DFT results

RbMnP2Se7 in P1 by hybrid DFT (HSE06) => calculated lowest direct bandgap 0.54 eV
TmCuB5O10 in Ibam by hybrid DFT (HSE06) (remark: 4f levels left out) => calculated lowest direct bandgap 4.62 eV
Co3O5F in Pmn21, No. 31 by hybrid DFT (HSE06) => calculated lowest direct bandgap 0.59 eV
Al3O3N in R-3m by hybrid DFT (HSE06) => calculated lowest direct bandgap 5.86 eV, bandgap calculated with spin–orbit coupling (SOC) 5.86 eV
KCuSe4 in P213 by hybrid DFT (HSE06) => calculated lowest direct bandgap 2.17 eV, bandgap calculated with spin–orbit coupling (SOC) 2.13 eV
rutile NiF2 by HSEsol => calculated lowest direct bandgap 5.73 eV; vs expt.: band gap 9.0 eV
Be4SeO7 in F-43m, No. 216 by hybrid DFT (HSE06) => calculated lowest direct bandgap 2.02 eV, bandgap calculated with spin–orbit coupling (SOC) 2.02 eV
Ag2SnTeS2 in Imm2 by hybrid DFT (HSE06) => calculated lowest direct bandgap 0.94 eV, bandgap calculated with spin–orbit coupling (SOC) 0.93 eV, calculated smallest same-k valence-to-conduction gap with SOC 0.93 eV
spinel MgCr2O4 by r2SCAN+U => calculated lowest direct bandgap 3.25 eV; vs expt.: MgCr2O4 (Fd-3m): band gap 3.1 eV (nanostructure)
AgCuZnGeTe4 in I-4, No. 82 by r2SCANh => calculated lowest direct bandgap 0.99 eV, bandgap calculated with spin–orbit coupling (SOC) 0.81 eV, mass density 5.93 g/cm³, energy above the convex hull of competing phases -2 meV per atom
ScHfV2O6 in P1 by hybrid DFT (HSE06) => calculated lowest direct bandgap 1.78 eV, bandgap calculated with spin–orbit coupling (SOC) 1.71 eV
SrIrF5 in C2/c, No. 15 by hybrid DFT (HSE06) => calculated lowest direct bandgap 2.93 eV, bandgap calculated with spin–orbit coupling (SOC) 2.81 eV, calculated smallest same-k valence-to-conduction gap with SOC 2.81 eV
Y2MgTe4 in Imma, No. 74 by hybrid DFT (HSE06) => calculated lowest direct bandgap 1.17 eV, bandgap calculated with spin–orbit coupling (SOC) 0.84 eV
LiNiIrF6 in P42nm, No. 102 by hybrid DFT (HSE06) => calculated lowest direct bandgap 4.29 eV, bandgap calculated with spin–orbit coupling (SOC) 4.04 eV
C18H12Br2N2Pd in P-1, No. 2 by hybrid DFT (HSE06) => calculated lowest direct bandgap 2.55 eV, bandgap calculated with spin–orbit coupling (SOC) 2.47 eV
KPbAsCl6 in P312, No. 149 by hybrid DFT (HSE06) => calculated lowest direct bandgap 3.90 eV, bandgap calculated with spin–orbit coupling (SOC) 3.67 eV, calculated smallest same-k valence-to-conduction gap with SOC 3.67 eV